Calculated properties

Within DFT (r2SCAN), a copper atom occupying a cobalt lattice site (next to 4 Al and 4 Co) in AlCo3 (Fm-3m) (1 in 24) is found to have a cell length a of 5.664 Å, an avg. dopant–NN distance (8 neighbors) of 2.482 Å and a volume change per atom of 0.483 %.

Within r2SCAN+D3(BJ), α-Bi2SeO5 (-0.8% biaxial strain in the (100) plane) is found to have a cell length a of 11.44 Å, a cell length b of 16.14 Å, a cell length c of 5.436 Å, a ρ_calc of 7.636 g/cm³, an average distance from each atom to its closest neighbor of 1.926 Å and a smallest first-neighbour distance of oxygen of 1.696 Å. As measured, Bi2SeO5 (Aem2) has a = 11.425, b = 16.244, c = 5.487 Å (293 K, diffraction, on the paper's own axes).

SnCu4Mg3 (I4/mmm) was studied in DFT (r2SCAN) (remark: doubtful: the k-mesh, or the interpolation on it, may be too coarse), where its cell length a equals 4.374 Å and its cell length c equals 12.93 Å.

An iridium atom occupying an iron lattice site in ε-FeSi (P213) (1 in 16) was studied in DFT (r2SCAN), where its cell length a equals 4.460 Å and its avg. dopant–NN distance (13 neighbors) equals 2.613 Å.

Within r2SCAN+D3(BJ), C10H10Cl4N2Pt (C2/m) (at 6 GPa) is found to have a cell length a of 9.274 Å, a cell length b of 11.20 Å, a cell length c of 6.561 Å, a ρ_calc of 3.175 g/cm³, an average distance from each atom to its closest neighbor of 1.314 Å and a smallest first-neighbour distance of hydrogen of 1.028 Å. Measurements on C10H10Cl4N2Pt (C2/m) find b = 11.695 Å (single crystal, 173 K, single-crystal X-ray diffraction, on the paper's own axes).

Within hybrid DFT (HSE06), MgO (Fm-3m) is found to have a cell length a of 4.203 Å. In experiments on it, a = 4.21 Å (powder, X-ray diffraction).

Within DFT (r2SCAN), VScO4 (Cmcm) is found to have a cell length a of 5.682 Å, a cell length b of 8.431 Å and a cell length c of 6.518 Å.

In5P3Sb2 (Imm2) (+3% biaxial strain in the (001) plane) was studied in DFT (r2SCAN), where its cell length a equals 4.485 Å, its cell length b equals 22.53 Å, its cell length c equals 5.922 Å, its ρ_calc equals 5.052 g/cm³, its average distance from each atom to its closest neighbor equals 2.627 Å and its smallest first-neighbour distance of indium equals 2.577 Å.

2H-TaS2 (P63/mmc) was studied in r2SCAN+D3(BJ), where its cell length a equals 3.320 Å, its cell length c equals 12.10 Å, its ρ_calc equals 7.046 g/cm³, its average distance from each atom to its closest neighbor equals 2.466 Å and its average nearest-neighbor distance around Ta (CN = 6) equals 2.466 Å. Experimentally, it has a = 3.316, c = 12.07 Å and a density of 6.86 g/cm³ (hexagonal).

Ba3Pd2Zn2 (Immm) was studied in DFT (r2SCAN), where its cell length a equals 4.467 Å, its cell length b equals 4.641 Å, its cell length c equals 20.29 Å, its ρ_calc equals 5.967 g/cm³ and its average distance from each atom to its closest neighbor equals 2.942 Å.

Within hybrid DFT (HSE06), LiO (C2/m) is found to have a cell length a of 5.657 Å, a cell length b of 3.469 Å, a cell length c of 3.883 Å and a conventional unit cell angle β of 112.4 degrees.

Within DFT (r2SCAN), Co2NbTaSi2 (P-4m2) (-0.75% biaxial strain in the (001) plane) is found to have a cell length a of 3.927 Å, a cell length c of 5.627 Å, a ρ_calc of 8.573 g/cm³, an average distance from each atom to its closest neighbor of 2.415 Å, a smallest first-neighbour distance of tantalum of 2.416 Å and a first-shell Ta bond distance (max.) of 2.416 Å.

Ni2YbAs2 (I4/mmm) was studied in DFT (r2SCAN), where its cell length a equals 4.005 Å, its ρ_calc equals 9.204 g/cm³, its average distance from each atom to its closest neighbor equals 2.487 Å, its smallest first-neighbour distance of nickel equals 2.332 Å and its first-shell Ni bond distance (max.) equals 2.332 Å.

Within HSE06+D3, Cl3F (Cmc21) is found to have a cell length a of 7.124 Å, a cell length b of 8.474 Å, a cell length c of 7.584 Å, a ρ_calc of 1.819 g/cm³, an average distance from each atom to its closest neighbor of 1.808 Å and a smallest first-neighbour distance of chlorine of 1.648 Å.

Within DFT (PBEsol), AlCr2C (C2/m) is found to have a cell length a of 4.864 Å, a cell length b of 2.809 Å, a cell length c of 6.623 Å, a ρ_calc of 5.411 g/cm³, an average distance from each atom to its closest neighbor of 2.126 Å and an average nearest-neighbor distance around Al (CN = 12) of 2.751 Å. In experiments on AlCr2C (P63/mmc), the density is 5.24 g/cm³ (theoretical (X-ray) density).

Ta2Ru (I4/mmm) was studied in DFT (r2SCAN), where its cell length a equals 3.185 Å, its cell length c equals 9.779 Å, its ρ_calc equals 15.50 g/cm³ and its average distance from each atom to its closest neighbor equals 2.759 Å.